Simulation summary

compound & symmetry & system & theory & remark & result & experiment \\
\hline
MgZnS2 & P3m1 & at 300 K & r²SCAN & - & lattice thermal conductivity within one 100 nm grain (a) 9.3 W/(m K); lattice thermal conductivity within one 100 nm grain (b) 9.3 W/(m K); lattice thermal conductivity within one 100 nm grain (c) 6.2 W/(m K) & - \\
Ta3Ga2C & P4132 & - & r²SCAN & - & states at Fermi level with spin-orbit coupling 0.24 per eV per atom & - \\
Cu$_2$MnSnSeS$_3$ & Cm, No. 8 & - & r²SCAN & - & nearest neighbours (Cu–S) 2.29 Å; nearest neighbours (Mn–S) 2.42 Å; nearest neighbours (Cu–Se) 2.45 Å; nearest neighbours (Sn–S) 2.45 Å & - \\
In$_3$GaSn$_3$ intermetallic & P-1, No. 2 & - & r²SCAN & - & mean Bader basin volume (In) 25.3 Å³; mean Bader basin volume (Ga) 21.4 Å³; mean Bader basin volume (Sn) 28.0 Å³ & - \\
Ru9O10 & P-1 & - & MS0 & - & density of states within about 0.4 eV of the Fermi level 0.556 states/eV per atom & - \\
Hf3BSe3 & P21/m & - & r²SCAN & - & states at the Fermi level 0.21 per eV per atom & - \\
glassy SiCN:H (17 at.% Si, 45 at.% C, 23 at.% N and 15 at.% H, ρ = 3.127 g/cm³) & - & - & r²SCAN+rVV10 & a learned potential made the glass; the glass is under strong stress; the alloy has partly unmixed; this method failed its lab check; its conductivities tend to be low & Allen-Feldman thermal conductivity (600 K) 2.02 W/(m K) & - \\
RaCu2O4 & P4/mnc & - & r²SCAN+U & - & lattice thermal conductivity along a at 300 K by the Boltzmann equation in r2SCAN+U 3.17 W/(m K); lattice thermal conductivity along b at 300 K by the Boltzmann equation in r2SCAN+U 3.17 W/(m K); lattice thermal conductivity along c at 300 K by the Boltzmann equation in r2SCAN+U 34.24 W/(m K); lattice thermal conductivity in its best direction at 300 K by the Boltzmann equation in r2SCAN+U 34.24 W/(m K); free path beyond which half of the heat is carried at 300 K by the Boltzmann equation in r2SCAN+U 28.1 nm; mean lattice thermal conductivity with one isotope of each element at 300 K by the Boltzmann equation in r2SCAN+U 13.89 W/(m K) & - \\
C6H10O3 & P32 & at 4 GPa & HSE06+D3(BJ) & - & computed band gap 6.20 eV & - \\
CaCuZn4 & Pmma & - & r²SCAN & - & colour CIELAB (L*) 84; colour CIELAB (a*) 2; colour CIELAB (b*) -2; colour CIELAB (C*) 3 & - \\
Ba$_5$Pt$_2$O$_9$ (barium platinum oxide) & P321, No. 150 & $\mathrm{C_{O}}$ defect, site 3f at 0.15 0 0.5 & r²SCAN with HSE06 band edges & - & transition level above valence band (-1/-2) 3.32 eV; transition level below conduction band (-1/-2) 0.35 eV & - \\
La$_3$YO$_6$ (lanthanum yttrium oxide) & Ia-3, No. 206 & Y 3d core level, reference: yttrium, in space group 194 & r²SCAN & - & binding energy from the valence band top 155.10 eV; binding energy shift -0.70 eV; initial state part of the shift -3.02 eV; screening part of the shift 2.32 eV & - \\
LaMgAuGa$_2$ intermetallic & Imm2, No. 44 & - & r²SCAN & - & electrons per atom (filled shells, Ga 4s) 1.2; band centre from the Fermi level (filled shells, Ga 4s) -6.46 eV; electrons per atom (filled shells, Ga 4p) 2.5; band centre from the Fermi level (filled shells, Ga 4p) -2.62 eV & - \\
BaGaF5 & P212121 & interstitial H & HSE06 & - & transition level above valence band (+1/-1) 6.23 eV; transition level below conduction band (+1/-1) 2.31 eV & - \\
HgCdS (Hg content 6.25%)/ZnMgSe (Zn content 31.25%), (001) orientation, at the in-plane lattice constant of InP & - & - & HSE06 with spin–orbit coupling & - & electron barrier from the first layer into the second 1.008 eV; hole barrier from the first layer into the second 0.026 eV; computed first layer's gap 1.961 eV; computed second layer's gap 2.995 eV & - \\
In$_2$(C$_2$O$_4$)(SeO$_3$)$_2$·4H$_2$O & P-1, No. 2 & - & r²SCAN+rVV10 & - & elastic constant (C44) 16.6 GPa; elastic constant (C55) 14.8 GPa; elastic constant (C66) 10.1 GPa; elastic constant (C14) -6.5 GPa; elastic constant (C15) -1.2 GPa; elastic constant (C16) 12.3 GPa & - \\
Ca2Al2S5 & P-3m1 & - & rSCAN & - & hole mass (harmonic mean over directions) 0.773 m_e & - \\
NaNbN$_2$ (sodium niobium nitride) & R-3m, No. 166 & - & HSE06 with spin–orbit coupling & - & undoped conductivity over relaxation time (900 K) 0.00012 ×10¹⁸ per Ω m s & - \\
layered perovskite Rb$_2$MgF$_4$ & - & +2% uniaxial strain along [100] & HSE06 & - & lowest optical phonon at the zone centre (negative if imaginary) 78.70 cm⁻¹ & - \\
PuMg$_2$As$_2$ (plutonium magnesium arsenide) & P-3m1, No. 164 & - & r²SCAN & - & sizes of spin moments (with spin-orbit coupling, Pu) 5.07 μB; net spin moment (with spin-orbit coupling) 5.81 μB per formula unit & - \\
Sc$_3$AuGa$_2$ intermetallic & P4/mmm, No. 123 & - & r²SCAN & - & colour CIELAB (L*) 79; colour CIELAB (a*) 1; colour CIELAB (b*) 5; colour CIELAB (C*) 5 & - \\
BiAlSe (bismuth aluminum selenide) & P2$_1$/m, No. 11 & at 300 K & r²SCAN+rVV10 & - & cubic forces at classical thermal displacements percent of harmonic 17; four phonon percent of heat carrying phonons scattering 9; tunnelling percent of conductivity 1 & - \\
SrVOF$_5$ & Pbcm, No. 57 & - & r²SCAN & - & field gradient Vzz (Sr) -8.80 ×10²¹ V/m²; field gradient's asymmetry (Sr) 0.05; quadrupole coupling size (Sr) 64.9 MHz; highest NQR line (Sr) 10.8 MHz; field gradient Vzz (V) -6.89 ×10²¹ V/m²; field gradient's asymmetry (V) 0.08 & - \\
Ag$_2$CuCdCl$_6$ (silver copper cadmium chloride) & P1, No. 1 & - & r²SCAN & - & computed band gap 0.61 eV & - \\
CaRu$_2$Si$_2$ (calcium ruthenium silicide) & Fddd, No. 70 & - & r²SCAN & - & mean interband ε2 from 800 to 2500 nm 21 & - \\
Li$_3$SrGaSe$_4$ (lithium strontium gallium selenide) & Pca2$_1$, No. 29 & - & r²SCAN & - & volume 24.5 Å³ per atom & - \\
RbLuS$_2$ (rubidium lutetium sulfide) & R-3m, No. 166 & - & r²SCAN+rVV10 & - & gap slope with pressure -54.7 meV/GPa; computed gap slope with log volume 2.81 eV; hydrostatic bulk modulus 51.4 GPa & - \\
MAX-phase Mn$_2$GaC & - & - & r²SCAN & - & largest atomic moment 2.38 μB; magnetisation 0.00 T; size of the spin polarisation at Fermi level 0.00 %; lead of parallel spins over the best other order -21.3 meV per magnetic atom & Mn2GaC (P63/mmc): ordered moment = 1.51 μB (film, 150 nm, for Mn, 300 K, neutron diffraction) \\
Ag$_2$Te$_3$ (silver telluride) & Immm, No. 71 & - & r²SCAN+rVV10 & - & states at Fermi level with spin-orbit coupling 0.26 per eV per atom & - \\
Nb$_4$Pd$_4$Si$_3$Ge & Pm, No. 6 & - & r²SCAN & - & shortest distance from Pd to its first shell of neighbours 2.382 Å; longest distance from Pd to its first shell of neighbours 3.107 Å & - \\
NaZnFe$_2$(PO$_4$)$_3$ & P2$_1$2$_1$2$_1$, No. 19 & - & r²SCAN+U & - & computed band gap 2.78 eV & - \\
M-type YTaO$_4$ (0 1 0) surface & - & - & r²SCAN & - & surface ionization energy 7.88 eV & - \\